Simulation summary

crystal & space group & case & theory & remark & result & lab value \\
\hline
Sb2OSeS & C2/m & - & r2SCAN+rVV10 & - & volume 22.9 Å³/atom & - \\
IGZO & P2/m & F$_{\mathrm{i}}$–N$_{\mathrm{O}}$ pair, chemically ordered alloy & PBE0 & N_O–F_i(+1) can rearrange into a lower defect; the host may rearrange around N_O–F_i(+1); N_O–F_i can rearrange into a lower defect; the host may rearrange around N_O(+2); F_i can rearrange into a lower defect & binding energy (positive if they attract) (N_O(+2) + F_i(-1) → N_O–F_i(+1)) 2.36 eV & - \\
HoFe5Al7 & Imm2 & - & r2SCAN & 4f moments left out & magnetic moment 0.81 μB/atom & HoFe5Al7 (alloy, I4/mmm): saturation moment per atom = 0.1538 μB (2 K, magnetization along the easy [110] axis) \\
CdV2O6 & Pbcn & - & G0W0 with the Bethe-Salpeter equation (from r2SCAN) & - & calculated optical gap by G0W0 and the Bethe-Salpeter equation 3.17 eV; energy of the lowest direct exciton by G0W0 and the Bethe-Salpeter equation 3.20 eV; calculated binding energy of the exciton that the optical gap counts 0.52 eV & - \\
low-pressure magnesium boron nitride & - & - & rSCAN & - & formation energy -1.10 eV/atom & - \\
ordered Cd$_{0.5}$Zn$_{0.5}$Te & R3m & - & r2SCAN+rVV10 and r2SCAN & - & largest shear thickness coupling k2 0.0 %; largest clamped film e31f 0.04 C/m²; largest harvesting figure 0 GPa & - \\
CuO$_4$RbW & I$\bar{4}$ & - & HSE06 & - & calculated band gap 3.15 eV & - \\
CuNa$_2$P & Cmcm & - & r2SCAN & - & electronic permittivity by r2SCAN 8.77 & - \\